First-principles data

| Crystal | Space group | System | Theory | Remark | Energy of formation [eV/atom] | lab value |
|---|---|---|---|---|---|---|
| La<sub>4</sub>Bi<sub>2</sub>O<sub>9</sub> | P1, no. 1 | - | HSE06 | - | -2.68 | - |
| AlPaBr<sub>8</sub> | P1, no. 1 | - | r²SCAN | - | -1.47 | - |
| ScCoNiZn | F-43m, no. 216 | - | r²SCAN | - | -0.28 | - |
| K<sub>3</sub>AsO<sub>3</sub>S | R3c, no. 161 | - | r²SCAN | - | -1.69 | - |
| ZnRh<sub>2</sub>SiS<sub>6</sub> | C2/m, no. 12 | - | r2SCAN+rVV10 | - | -0.74 | - |
| (Fe<sub>x</sub>In<sub>1−x</sub>)<sub>2</sub>O<sub>3</sub> (x = 0.25) | R-3c, no. 167 | disordered solid solution | r2SCAN+U | - | -1.83 | - |
| Ti<sub>3</sub>BeB<sub>5</sub> | P-62m, no. 189 | - | r²SCAN | - | -0.95 | - |
| Cs3La2BiTe6 | C2/m | - | r2SCAN+rVV10 | - | -1.41 | - |
| cubic CaSrMgMoO6 | F-43m | - | r²SCAN | - | -2.84 | - |
| V<sub>5</sub>Ga<sub>2</sub>Si | I4/mcm, no. 140 | - | r²SCAN | - | -0.34 | - |
| Ca<sub>6</sub>Mg<sub>5</sub>Al<sub>2</sub>Si<sub>11</sub>O<sub>36</sub> | P1, no. 1 | - | r²SCAN | - | -3.21 | - |
| PdIn<sub>2</sub>Br<sub>4</sub>Cl<sub>2</sub> | I4/mmm, no. 139 | - | LDA | doubtful: it includes the strain energy of another functional's geometry | -0.74 | - |
| Li<sub>7</sub>TaMo<sub>4</sub>Tc<sub>3</sub>O<sub>24</sub> | R3, no. 146 | - | r2SCAN+U | - | -2.13 | - |
| Pt<sub>5</sub>CdSb | P4/mmm, no. 123 | - | r²SCAN | - | -0.31 | - |
| ordered KTl<sub>2</sub>LaSe<sub>0.25</sub>S<sub>2.75</sub> | Pm, no. 6 | - | r2SCAN+rVV10 | - | -1.42 | - |
| ZrTi2Te | Cmcm | - | r²SCAN | - | -0.47 | - |
| ScTiCN | P4/mmm, no. 123 | - | r²SCAN | - | -1.48 | - |
| Pd<sub>3</sub>Zn<sub>4</sub> | R-3m, no. 166 | - | r²SCAN | - | -0.45 | - |
| ordered Ba<sub>2</sub>Ir<sub>2</sub>GaSi<sub>0.5</sub>Ge<sub>0.5</sub> | I4mm, no. 107 | - | HSE06 | - | -0.66 | - |
| Dy<sub>5</sub>Au<sub>2</sub>Sb | I4/mcm, no. 140 | - | r²SCAN | - | -0.89 | - |
| Y<sub>5</sub>Pb<sub>3</sub> | P6<sub>3</sub>/mcm, no. 193 | - | r2SCAN+rVV10 | - | -0.76 | formation enthalpy -518.4 kJ/mol, or -0.6716 eV/atom (high-temperature direct synthesis calorimetry) |
| KHg(NO<sub>3</sub>)Cl<sub>2</sub> | P6<sub>3</sub>/mmc, no. 194 | - | r2SCAN+rVV10 | - | -0.99 | - |
| SrBiMnFeO<sub>6</sub> | R3, no. 146 | - | r2SCAN+U | - | -2.04 | - |
| SrLa<sub>3</sub>Al<sub>4</sub>O<sub>12</sub> | Im-3m, no. 229 | - | r²SCAN | - | -3.45 | - |
| D019 Ti<sub>3</sub>In | P6<sub>3</sub>/mmc, no. 194 | - | r2SCAN+rVV10 | - | -0.19 | - |
| La<sub>3</sub>S<sub>4</sub> | Cmmm, no. 65 | - | r²SCAN | - | -2.42 | La3S4 (I-43d): formation enthalpy -401 kcal/mol (298 K) |
| wurtzstannite Ag<sub>2</sub>ZnSnS<sub>4</sub> | - | - | r2SCAN+rVV10 | - | -0.47 | - |
| Sr<sub>2</sub>RuInO<sub>6</sub> | Fm-3m, no. 225 | - | SCAN+rVV10 | not the ground state | -2.29 | - |
| Sc2MgPt2 | P4/mbm | - | r²SCAN | - | -1.08 | - |
| BaCr<sub>2</sub>VO<sub>6</sub> | Cmc2<sub>1</sub>, no. 36 | - | r2SCAN+U | - | -2.60 | - |
| HfRh<sub>6</sub>Al<sub>5</sub> | Cmmm, no. 65 | - | r²SCAN | - | -1.12 | - |
| In<sub>4</sub>Ga<sub>3</sub>N<sub>2</sub>As<sub>5</sub> | R3m, no. 160 | - | r²SCAN | - | -0.02 | - |